{"compound": "beta-Li3N", "space_group": "P63/mmc", "method": "r2SCAN", "theoretical band gap [eV]": 1.74, "experiment": "Li3N (P6/mmm): band gap = 2.2 eV (300 K)"}
{"compound": "TlAsP2Se6", "space_group": "P21", "method": "HSE06", "theoretical band gap [eV]": 1.70}
{"compound": "CaYSe2F", "space_group": "P4/nmm", "method": "r2SCAN", "theoretical band gap [eV]": 0.14}
{"compound": "HfRh4Zn2Ge", "space_group": "P4/mmm", "method": "HSE06", "theoretical band gap [eV]": 0.00}
{"compound": "CaMg9Zn2", "space_group": "I41/amd", "method": "r2SCAN", "theoretical band gap [eV]": 0.00}
{"compound": "C16H14CdN6", "space_group": "P21/c", "method": "HSE06", "theoretical band gap [eV]": 2.90}
{"compound": "cadmium zinc selenide (Cd2ZnSe3)", "space_group": "P3m1", "method": "HSE06", "theoretical band gap [eV]": 1.58, "experiment": "Cd2ZnSe3 (alloy, P63mc): band gap = 1.99 eV (295 K, photoluminescence)"}
{"compound": "YMg2MnH8", "space_group": "P-3m1", "method": "HSE06", "theoretical band gap [eV]": 2.20}
{"compound": "garnet-type Li3Nd3W2O12", "method": "HSE06", "remark": "4f levels left out", "theoretical band gap [eV]": 4.80}
{"compound": "C15H17Cl2NO2", "space_group": "P-1", "method": "HSE06", "theoretical band gap [eV]": 3.51}
{"compound": "NaLiSeO4", "space_group": "I-4", "method": "TASK", "theoretical band gap [eV]": 6.41}
{"compound": "barium strontium germanide (BaSr3Ge2)", "space_group": "Pmc21", "method": "GW (G0W0 from r²SCAN)", "theoretical band gap [eV]": 0.64}
{"compound": "KAc2AlO5", "space_group": "I4/mcm", "method": "r2SCAN", "theoretical band gap [eV]": 4.58}
{"compound": "rocksalt tantalum carbide", "space_group": "Fm-3m", "system": "biaxial ε_∥ = -1.6%, (001) plane", "method": "WC", "theoretical band gap [eV]": 0.00}
{"compound": "iron tetraboride (FeB4)", "space_group": "P63/mmc", "method": "LDA", "theoretical band gap [eV]": 0.00, "experiment": "FeB4 (Pnnm): band gap = 0 eV (a metal, no gap)"}
{"compound": "Sr3Mg7Ga4", "space_group": "C2/m", "method": "r2SCAN", "theoretical band gap [eV]": 0.00}
{"compound": "Zn2SnSiP4", "space_group": "I-4", "method": "G0W0 with spin-orbit coupling", "theoretical band gap [eV]": 2.04}
{"compound": "RhPt2Pd", "space_group": "P4/mmm", "method": "HSE06", "theoretical band gap [eV]": 0.00}
{"compound": "YHPo", "space_group": "P-6m2", "method": "r2SCAN", "theoretical band gap [eV]": 1.87}
{"compound": "AlTaO4", "space_group": "Pnc2", "method": "HSE06", "theoretical band gap [eV]": 5.28}
{"compound": "lanthanum actinium copper oxide (La3AcCu2O8)", "space_group": "P4mm", "method": "HSE06", "theoretical band gap [eV]": 2.06}
{"compound": "MgSc2SeSTe2", "space_group": "P1", "system": "in the unit cell of MgIn2SeSTe2", "method": "LDA", "theoretical band gap [eV]": 1.23}
{"compound": "Ni5Zn2Sb", "space_group": "Cmmm", "method": "r2SCAN", "theoretical band gap [eV]": 0.00}
{"compound": "BaInTaO5", "space_group": "C2/c", "system": "(110) surface, 11.0 Å film", "method": "vdW-DF3-opt1", "theoretical band gap [eV]": 2.60}
{"compound": "intermetallic Y3Au2", "space_group": "P4/mbm", "method": "r2SCAN", "theoretical band gap [eV]": 0.00}
{"compound": "intermetallic Ti3Nb2Mn5", "space_group": "I4/m", "method": "r2SCAN", "theoretical band gap [eV]": 0.00}
{"compound": "zinc chromium protactinium oxide (ZnCr2PaO8)", "space_group": "F222", "method": "HSE06", "theoretical band gap [eV]": 2.14}
{"compound": "3R-NbS2", "space_group": "R3m", "system": "+1.5% shear strain between [11-20] and [0001]", "method": "r²SCAN+D3(BJ)", "theoretical band gap [eV]": 0.00, "experiment": "unstrained NbS2 (phase not stated): band gap = 0 eV (a metal, no gap)"}
{"compound": "KBaCo2Br8", "space_group": "P-1", "method": "r²SCAN+U+rVV10", "theoretical band gap [eV]": 0.00}
{"compound": "indium gallium antimonide (In3Ga2Sb5)", "space_group": "I-4m2", "system": "(100) surface plane, 6.7-Å-thick slab", "method": "HSE06", "theoretical band gap [eV]": 0.51}
{"compound": "calcium copper scandium telluride (CaCuScTe3)", "space_group": "C2/m", "method": "r²SCAN+rVV10", "theoretical band gap [eV]": 0.33}
{"compound": "hafnium palladium nitride (Hf2PdN)", "space_group": "Cmcm", "method": "r2SCAN", "theoretical band gap [eV]": 0.00}